DFT results

Compound & Space group & System & measured & Theory & Result \\
\hline
Pb4TiO6 & Cc, No. 9 & - & - & r2SCAN+rVV10 & bulk modulus 36 GPa \\
BaCo(PO4)2 & R-3, No. 148 & T = 600 K & - & r2SCAN+U & median speed (heat carriers along the worst direction) 2.2 km/s; median lifetime (heat carriers along the worst direction) 7.6 ps \\
Sr3InBi3 & Pnma, No. 62 & - & - & r2SCAN+rVV10 & elastic constant (C11) 57.0 GPa; elastic constant (C12) 24.6 GPa; elastic constant (C13) 19.8 GPa; elastic constant (C22) 66.6 GPa; elastic constant (C23) 18.1 GPa; elastic constant (C33) 49.6 GPa \\
LaZn2Al2 & I4/mmm, No. 139 & - & volume = 20.29 Å³/atom (diffraction) & r²SCAN & volume 19.8 Å³ per atom \\
TaCo4Rh & F-43m, No. 216 & - & - & r²SCAN & computed band gap with spin-orbit coupling 0.00 eV \\
Ag3Ga3SiSe8 & P-4, No. 81 & - & - & r2SCAN+rVV10 shifted to the HSE06 gap & refractive index at long wavelengths 2.61; electronic permittivity 6.82; refractive index at 589 nm 2.91; birefringence at long wavelengths 0.063; birefringence at 589 nm 0.001; onset of direct absorption at 1 per μm 2.23 eV \\
BaCu13 & Fm-3c & - & - & r²SCAN & interband ε2 (3 eV) 9.9; interband ε2 (5 eV) 3.2 \\
Ho2HfS5 & Pnma, No. 62 & - & - & r²SCAN & electron mass (along b) 0.48 m_e; electron mass (along c) 0.84 m_e; electron mass (along a) 1.2 m_e \\